DFT results

ordered ScGa0.5Al0.5 [Pmma] by r2SCAN → volume 19 Å3/atom
NiPd2 [Pnma], double counting: fixed, bands: pbesol, kelvin: 600 by PBEsol+DMFT at 600 K with a fixed double counting → magnetic-ion contribution to the states at the poorer edge of the DMFT gap (0 if there is no gap or a wide band sets it) 0.00 %
HgO2Sr [R-3m], conduction electrons by HSE06 + SOC → Seebeck coefficient α for a doping density of 1e+18/cm³ at 900 K -758 μV K⁻¹, Seebeck coefficient α for a doping density of 1e+19/cm³ at 900 K -559 μV K⁻¹, Seebeck coefficient α for a doping density of 1e+20/cm³ at 900 K -362 μV K⁻¹, Seebeck coefficient α for a doping density of 1e+21/cm³ at 900 K -174 μV K⁻¹
BiMg7 [Fm-3m] by r2SCAN (remark: metallic, and in good metals electrons carry most of the heat) → bulk/shear modulus ratio 2.01, P-wave velocity VP 4.54 km s⁻¹, sound velocity vT (shear mode) 2.48 km s⁻¹, mean acoustic wave velocity 2.77 km s⁻¹, Debye temperature (ΘD) 288 K, amorphous limit of the lattice thermal conductivity 0.65 W/mK
AsIn2Pd3 [Cmcm] by r2SCAN → width of the photon-energy range with hyperbolic dispersion 0.00 eV, mean interband ε″ (800–2500 nm) 43
rocksalt PbSe [Fm-3m], O_Se, in the growth that favours it most by r2SCAN+rVV10 with HSE06 band edges → formation energy (charge 0, Fermi level at VBM) 0.91 eV
Pb5Zr4TiO15 [Cm], Bi on Pb's site, site 2a at -0.0 0 0.41, in the growth that favours it most by r2SCAN with HSE06 band edges → formation energy (charge +1, Fermi level at VBM) -2.15 eV, formation energy (charge -1, Fermi level at VBM) 4.99 eV, formation energy (charge -2, Fermi level at VBM) 8.60 eV, formation energy (charge -3, Fermi level at VBM) 11.73 eV
Cu2AgIn [Imm2] by r2SCAN → shear modulus G 27.1 GPa, Young's modulus (Y) 75.2 GPa, Poisson ratio 0.39, theoretical density 9.46 g/cm3, bulk modulus under hydrostatic loading 113 GPa, Ranganathan–Ostoja-Starzewski anisotropy index 10
Rb3Pr2SmO6 [C2/m] by r2SCAN shifted to the HSE06 gap → n(589 nm, E ⊥ ab) 1.83, refractive index na at 589 nm 1.92, refractive index nb at 589 nm 1.92
Fe2Rb2S4U [C2/m] by r2SCAN → volume 24 Å3/atom
O13Si3SrY4 [P1] by HSE06 → calculated E_gap 6.0 eV
calcite-type BO3Sc by r2SCAN → volume 10 Å3/atom; vs experimental value: volume = 9.93 Å³/atom (diffraction)
CaO4Sc2 [Cmcm] by r2SCAN → band gap pressure coefficient -6.4 meV/GPa, calculated bandgap volume deformation potential αV 1.04 eV, calculated logarithmic volume derivative of the minimum direct bandgap 0.91 eV, bulk modulus under hydrostatic loading 161 GPa
BaCu2Au3 [P6/mmm] by r2SCAN → density of electronic states at εF 0.44 per eV per atom
Al6AsN5 [P31m] by HSE06 → calculated E_gap 4.0 eV
S4SnY5 [I4/m], (001)-oriented surface by r2SCAN+rVV10 → E_vac − EF 2.9 eV
interface between Cu(111) and tetragonal zirconia-type ZrO2(101) by r2SCAN+rVV10 (remark: this method failed a lab check: a work of adhesion's change between two substrates) → work of interfacial separation per unit area 0.930 J m-2, effective work of adhesion min(W_sep, 2γ_metal) 0.930 J m-2, angle of contact 120 degrees; vs experimental value: Cu on ZrO2: work of adhesion = 0.65 J/m² (liquid metal)
MgS4V2 [Imm2], at 4 GPa by PET-MAD-S 1.6 (machine-learned potential) → K0 108 GPa
BaLa2In6 [P6/mmm] by r2SCAN → volume 30 Å3/atom
CdO6PbTe [P-31c] by r2SCAN → K0 115 GPa
SrPtZnAl2 [I4mm] by HSE06 → volume 21 Å3/atom
BaGa2Se2S2 [Cccm], at 600 K by r2SCAN+rVV10 → median heat-carrier speed in the most thermally conductive direction 1.7 km s⁻¹, median phonon scattering time for heat-carrying modes in the direction of best heat conduction 4.0 ps
ordered Ga0.75Al0.25As [P3m1] by optB86b-vdW → formation energy -0.3 eV per atom
ZnAlPSe [R3m] by HSE06 → calculated direct band gap 3.085 eV, hole conductivity effective mass (directional harmonic mean) 0.326 mₑ